Computed values

With PET-OMAD-S (machine-learned potential), we obtain for Nb2VCN2 [I4mm] a volume of 10.1 Å³/atom.
Calculations on ScCo2Si2 [I4/mmm] with DFT-LDA yield a volume of 12.9 Å³/atom.
With DFT (PBE), we obtain for SbOF [P2_1/m] a volume of 16.8 Å³/atom. Measurements on SbOF (Pnma) find a volume of 16.62 Å³/atom (diffraction).
With r²SCAN+rVV10, we obtain for SnBrF [Pnma] a volume of 24.2 Å³/atom.
Calculations on Cs6PtS2 [P-62m] with r²SCAN+rVV10 yield a volume of 38.7 Å³/atom.
Calculations on Li2CaThSe4 [Pm] with DFT (r2SCAN) yield a volume of 27.0 Å³/atom.
With WC, we obtain for fcc Pd (+2.25% biaxial strain in the (001) plane) a volume of 14.9 Å³/atom. Experimentally, unstrained Pd (Fm-3m) has a volume of 14.75 Å³/atom (diffraction).
With DFT (r2SCAN), we obtain for AgAl3 [P-6m2] a volume of 16.3 Å³/atom.
Calculations on Ba3FeS5 [P-6] with r²SCAN+rVV10 yield a volume of 24.6 Å³/atom. In experiments on Ba3FeS5 (Pnma), the volume is 27.94 Å³/atom (diffraction).
Calculations on GaAlTe5 [I-4] with r²SCAN+rVV10 yield a volume of 31.7 Å³/atom.
With Stillinger-Weber (force field), we obtain for Zn2STe [P3m1] a volume of 24.3 Å³/atom.
Calculations on CsCl-type RuAl (-1.5% biaxial strain in the (111) plane) with DFT (r2SCAN) yield a volume of 13.0 Å³/atom. When unstrained RuAl (Pm-3m) is measured, the volume is 13.39 Å³/atom (diffraction).
Calculations on RuRhAgAl [F-43m] with DFT (PBEsol) yield a volume of 14.2 Å³/atom.
Calculations on ThRu [Pm-3m] with DFT-LDA yield a volume of 21.0 Å³/atom.
With PET-OMat-S (machine-learned potential), we obtain for TiW2 [Fmmm] a volume of 16.2 Å³/atom.
With DFT (PBEsol), we obtain for Cd12Si23C23 [P3m1] a volume of 12.5 Å³/atom.
With DFT (PBEsol), we obtain for cubic BAs (+1.6% biaxial strain in the (111) plane) a volume of 13.9 Å³/atom. In the lab, unstrained BAs (F-43m) shows a volume of 13.63 Å³/atom (diffraction).
Calculations on NaGaO2 [R-3m] with hybrid DFT (HSE06) yield a volume of 10.2 Å³/atom. Measurements on NaGaO2 (Pna21) find a volume of 13.12 Å³/atom (diffraction).
Calculations on AgLuS2 [R3m] with r²SCAN+rVV10 yield a volume of 22.2 Å³/atom.
Calculations on BaNi2BeGe [Pnma] with r²SCAN+rVV10 yield a volume of 19.3 Å³/atom.
With r²SCAN+rVV10, we obtain for CsBaBi [P-62m] a volume of 48.5 Å³/atom.
Calculations on CoMnPN3 [Cm] with r²SCAN+rVV10 yield a volume of 10.5 Å³/atom.
With DFT (PBE), we obtain for auricupride (AuCu3) a volume of 13.5 Å³/atom. Experiment gives AuCu3 (Pm-3m) a volume of 13.08 Å³/atom (diffraction).
Calculations on CaInN [P4/nmm] with r²SCAN+rVV10 yield a volume of 18.0 Å³/atom.
With DFT (r2SCAN), we obtain for CaRhAs [Pnma] a volume of 18.7 Å³/atom.
Calculations on ScNiSi [P4/nmm] (no spin) with DFT (r2SCAN) yield a volume of 15.4 Å³/atom. In the lab, ScNiSi (Pnma) shows a volume of 14.81 Å³/atom (diffraction).
Calculations on In2AlN3 [Imm2] with PET-OMat-S (machine-learned potential) yield a volume of 14.0 Å³/atom.
With DFT (r2SCAN), we obtain for UScB4 [P6/mmm] a volume of 10.6 Å³/atom.
With DFT (PBEsol), we obtain for cubic GaP a volume of 20.1 Å³/atom. As measured, it has a volume of 20.24 Å³/atom (diffraction).
With DFT (r2SCAN), we obtain for Ba2AlPaO6 [Fm-3m] a volume of 14.2 Å³/atom.
Calculations on rock salt NaBr [Fm-3m] with PBEsol+D3 yield a volume of 25.4 Å³/atom. As measured, NaBr (Fm-3m) has a volume of 26.64 Å³/atom (diffraction).
Calculations on CuMnBr4 [P-42c] with r²SCAN+rVV10 yield a volume of 28.6 Å³/atom.